Computed values

Calculations on rhombohedral Mg2InAl (R-3m) with DFT-r2SCAN yield a DOS at EF of 0.37 per eV per atom.

With DFT-r2SCAN, we obtain for tetragonal Nb5Mn4Ni (P4/mmm) a volume per atom of 14.2 A^3/atom.

Calculations on Th2Pd (I4/mcm) with DFT-r2SCAN yield a ρλ along the worst axis of 14.3 ×10⁻¹⁶ Ω m².

Calculations on Ca2MnSnCl8 (P2/m) with r2SCAN+U+rVV10 yield a formation energy of -2.03 eV/atom.

Calculations on tetragonal Ba9Ge4O (I4/m) with SevenNet-0 (machine-learned potential) yield a wavenumber of the lowest-lying optical phonon at the Brillouin zone centre (negative if imaginary) of 14.49 cm-1.

Calculations on 2H-molybdenum diselenide with DFT-HSE06 yield an electronic part of the relative permittivity (εel) of 12.6, a refractive index (RI) of 3.54, an optical anisotropy Δn of 1.415, a R (below Eg) of 0.313 and an electronic polarizability volume of 11.7 Å³ per formula unit. As measured, it has an electronic permittivity of 17.1 (2H, in the basal plane, infrared reflectivity), a refractive index of 4.22 and a size of the birefringence of 1.44 (layered, uniaxial, at 1550 nm, optically negative, spectroscopic ellipsometry).

With DFT-PBEsol, we obtain for tetragonal LaOs2Si2 (I4/mmm) (on the lattice of TbOs2Si2) a nearest-neighbor distance averaged over all atoms of 2.523 Å and an average of the 16 shortest interatomic distances from the La site of 3.167 Å.

With DFT-r2SCAN, we obtain for hexagonal Y3Mg3PdAu2 (P-62m) an interband part of Im ε(ω) at a photon energy of 0.5 eV of 86, an interband part of Im ε(ω) at a photon energy of 0.75 eV of 55, an interband part of Im ε(ω) at a photon energy of 1 eV of 36, an interband part of Im ε(ω) at a photon energy of 1.25 eV of 20, an interband part of Im ε(ω) at a photon energy of 1.5 eV of 15 and an interband part of Im ε(ω) at a photon energy of 2 eV of 17.

Calculations on tetragonal Tl4SbPBi2 (I-4) with MACE-MPA-0 (machine-learned potential) yield a formation energy of 0.20 eV/atom.

Calculations on 193Ir Mössbauer spectroscopy of monoclinic Y8IrCu2 (C2/m) with DFT-r2SCAN yield an Ir Mössbauer isomer shift with respect to iridium metal of 2.13 mm/s.

Calculations on Y5Si3 (P63/mcm) with DFT-r2SCAN yield a formation energy of -0.79 eV/atom.

With DFT-r2SCAN, we obtain for tetragonal Sc5Co4Ni (P4/mmm) a wavenumber of the lowest-lying optical phonon at the Brillouin zone centre (negative if imaginary) of 66.06 cm-1.

With DFT-r2SCAN, we obtain for rhombohedral Ca2Mg4Zn (R-3m) a reflectivity (450 nm) of 76 %, a reflectivity (550 nm) of 73 %, a reflectivity (633 nm) of 78 % and a reflectivity (650 nm) of 78 %.

Calculations on F-43m CdS(111)A on R-3m Bi2Te2S(0001) with r2SCAN+rVV10 with HSE06 band edges yield a VBM of CdS relative to Bi2Te2S of -0.123 eV and a CBM of CdS relative to Bi2Te2S of 1.75 eV.

Calculations on monoclinic K2CdZn2Te4 (C2/m) with r2SCAN+rVV10 yield an energy above the ground-state hull of 31 meV atom⁻¹, a cohesive energy of 2.62 eV/atom, a D_calc of 4.95 g/cm^3 and a spin-orbit-corrected formation energy per atom of -0.769 eV/atom.

Calculations on tetragonal La2NbAsO8 (I-4m2) with G0W0+BSE (remark: doubtful) yield a lowest direct exciton binding energy of 1.032 eV, a lowest bright exciton energy of 6.239 eV and a refractive index at λ = 589 nm from the Bethe–Salpeter equation of 1.894.

With r2SCAN+rVV10, we obtain for an electron trapped by its own lattice distortion in monoclinic Ba2SiSe4 (P21/m) a polaron binding energy of 0.41 eV, a level position below the CBM of 1.62 eV, a distortion energy E_dist of 1.21 eV and a hopping barrier of 0.37 eV.

With r2SCAN+rVV10, we obtain for rhombohedral Bi2TeSe2 (R3m) an averaged Bi self-IFC of 82 N/m, an averaged Te self-IFC of 83 N/m and an averaged Se self-IFC of 65 N/m.

With mBEEF, we obtain for cubic CrAl (Fd-3m) a magnetic moment of 0.00 μB per atom.

Calculations on orthorhombic Hf4RhN2 (Cmcm) with DFT-r2SCAN yield a volume-normalized absorption cross section of a small nanosphere in water (400–700 nm) of 19 μm²/μm³ and a volume-normalized absorption cross section of a small nanosphere in water (700–1350 nm) of 4.9 μm²/μm³.

Calculations on orthorhombic Zr2Cr3Ru (Cmcm) with DFT-r2SCAN yield an electric field gradient Vzz at Zr of 2.70 ×10²¹ V/m², an asymmetry parameter of the electric field gradient at Zr of 0.61, a magnitude of CQ(Zr) of 11.5 MHz, a highest Zr NQR frequency of 3.24 MHz, an electric field gradient Vzz at Ru of 6.12 ×10²¹ V/m² and an asymmetry parameter of the electric field gradient at Ru of 0.57.

Calculations on orthorhombic ScTaCo2Sb2 (Pmn21) with DFT-r2SCAN yield an electron effective mass along [001] of 1.1 m₀, an electron effective mass along a of 1.6 m₀ and an effective electron mass in the b direction of 2.0 m₀.

Calculations on monoclinic KAuBr4 (P21/c) with r2SCAN+rVV10 yield a conduction-band density-of-states effective mass of 0.63 m₀, a CB effective density of states at 300 K of 1.3e+19 cm^-3, an energy separation to the next conduction band of 0.33 eV, an effective mass of holes of 2.9 m₀, a density-of-states mass md* for holes of 3.6 m₀ and a valence band effective density of states Nv at 300 K of 1.7e+20 cm^-3.

Calculations on tetragonal TiPt5Si (P4/mmm) with DFT-r2SCAN yield a bare plasma frequency ωpl of 2.91 eV, an RMS Fermi velocity of 4.97 ×10⁵ m/s, a product of resistivity and mean free path of 36.8 ×10⁻¹⁶ Ω m², a min. plasma freq. of 2.80 eV, a ħω_p (max) of 3.11 eV and a product of resistivity and electron mean free path along the most favourable axis of 33.3 ×10⁻¹⁶ Ω m².

Calculations on SiBOxNy glass (Si:B = 58:42, O:N = 53:47) with r2SCAN+rVV10 (remark: a learned potential made the glass) yield a harmonic heat capacity at 500 K of 1.06 J/g·K and a harmonic heat capacity at 600 K of 1.14 J/g·K.

With r2SCAN+rVV10, we obtain for orthorhombic EuIBr (Pnma) an average Bader charge of Eu of 1.52 e, an average Bader charge of I of -0.74 e and an average Bader charge of Br of -0.78 e.

Calculations on ZnNiTiO4 (Imma) (at 600 K) with r2SCAN+U yield a 3rd-order/2nd-order force ratio in percent for thermal displacements with classical statistics of 24, a percent of heat-carrying phonon scattering due to four-phonon processes of 17 and a percentage of lattice thermal conductivity from wave-like tunnelling of 15.

With DFT-r2SCAN, we obtain for Nowotny–Juza lithium zinc nitride a volume per atom of 9.6 A^3/atom. In the lab, it shows a volume of 9.67 Å³/atom (diffraction).

With DFT-r2SCAN, we obtain for orthorhombic VCrMn3 (Cmcm) a magnetic moment of 0.00 μB per atom.

Calculations on Ge3Sb4O12 (I-43d) with DFT-r2SCAN yield a stiffness matrix element C11 of 81.5 GPa, a stiffness matrix element C12 of 13.9 GPa and a stiffness matrix element C44 of 40.0 GPa.

Calculations on tetragonal LaMnRuC2 (I-4m2) with r2SCAN + spin-orbit coupling yield an orbital magnetic moment of ruthenium with spins along c of 0.010 Bohr magnetons and a Ru orbital moment for magnetization along the a axis of 0.009 Bohr magnetons.

Calculations on triclinic C10H7NO2 (P-1) with r2SCAN+rVV10 yield an electron mass 13° off the a-axis of 3.6 m₀, an electron effective mass at 23° from the normal to the ac plane of 6.8 m₀ and a me* at 16° from the ab-plane normal of 12 m₀.